crystal, symmetry, system, measured, method, remark, result
O₁₄Pu₃Rb₂Se₂, P1̄, -, -, r2SCAN+U, -, magnetic polarization J 0.19 T
Cu₄SrZn₉, I4/mcm, -, -, r2SCAN meta-GGA, -, interband contribution to ε_2 at 3 eV 11; interband contribution to ε_2 at 5 eV 4.4
LaScPd3, P21/c, -, -, r2SCAN meta-GGA, -, shortest Sc–Pd bond length 2.66 angstrom; Pd–Pd nearest-neighbor distance 2.76 angstrom; shortest La–Pd bond length 2.92 angstrom
GaIn₃P₂Sb₂, C2/m, -, -, PET-OMat-S (machine-learned potential), -, bulk modulus B 53 GPa
CdPPt₅, P4/mmm, -, -, r2SCAN meta-GGA, -, imaginary part of the dielectric function at 633 nm 29
HfNbS4, P2/m, -, -, r2SCAN+rVV10, -, cell volume per atom 21.3 Å³ per atom
CaH₆LuNa, P6̄, -, -, r2SCAN meta-GGA, -, modulus of rigidity 40.7 GPa; Young's modulus (Y) 96.9 GPa; Poisson ratio (ν) 0.19; crystal density 4.19 g/cm³; B 51.9 GPa; universal anisotropy index A^U 0.13
CuMgNi₄, F4̄3m, -, -, r2SCAN meta-GGA, -, Ni-3d N(E_F) per eV per Ni atom 0.78; Cu-3d N(E_F) per eV per Cu atom 0.083
K₂O₄RbRe, I4̄, at p = 10 GPa, -, DFT (PBEsol), -, wavenumber of the lowest-lying optical phonon at the Brillouin zone centre (negative if imaginary) 102.2 cm^-1; ⟨ε_∞⟩ 3.578; orientationally averaged refractive index in the long-wavelength limit 1.891; n_e − n_o -0.137
InAlN2, I-42d, at 600 K, -, r2SCAN meta-GGA, -, lattice heat conductivity 22 W/m·K; isotopically pure lattice thermal conductivity 22 W/m·K; lattice thermal conductivity at a grain size of 100 nm 9.4 W/m·K; thermal diffusivity of the lattice 7.5 mm²/s; heat capacity at constant volume (C_v) 2.93 MJ/(m³ K); heat-capacity-weighted anharmonic phonon linewidth as a percentage of frequency 0.89
AgF₄Rb, I4/mcm, -, -, r2SCAN with spin–orbit coupling, -, r2SCAN+SOC band gap 2.30 eV
Mo5GeB2, I4/mcm, -, -, r2SCAN meta-GGA, -, 450 nm reflectance 46 %; 550 nm reflectance 52 %; 633 nm reflectance 59 %; 650 nm reflectance 61 %
SbNO, I212121, -, -, DFT (PBEsol), doubtful: two programs disagree under PBEsol, average linear thermal expansion coefficient at 300 K 1.161 ×10⁻⁶ K⁻¹
IrRh, P4/mmm, -, -, HSE06 hybrid DFT, doubtful: it includes the strain energy of another functional's geometry, formation energy per atom 0.01 eV/atom
M'-O₄TaY, P2/c, -, volume 12.22 Å³/atom (diffraction), DFT (PBE), -, cell volume per atom 12.6 Å³ per atom
LaScSe₄Y₂, P2/m, -, -, r2SCAN meta-GGA, -, bandwidth of hyperbolic dispersion 0.00 eV; ⟨ε_2^inter⟩ (800–2500 nm) 4.2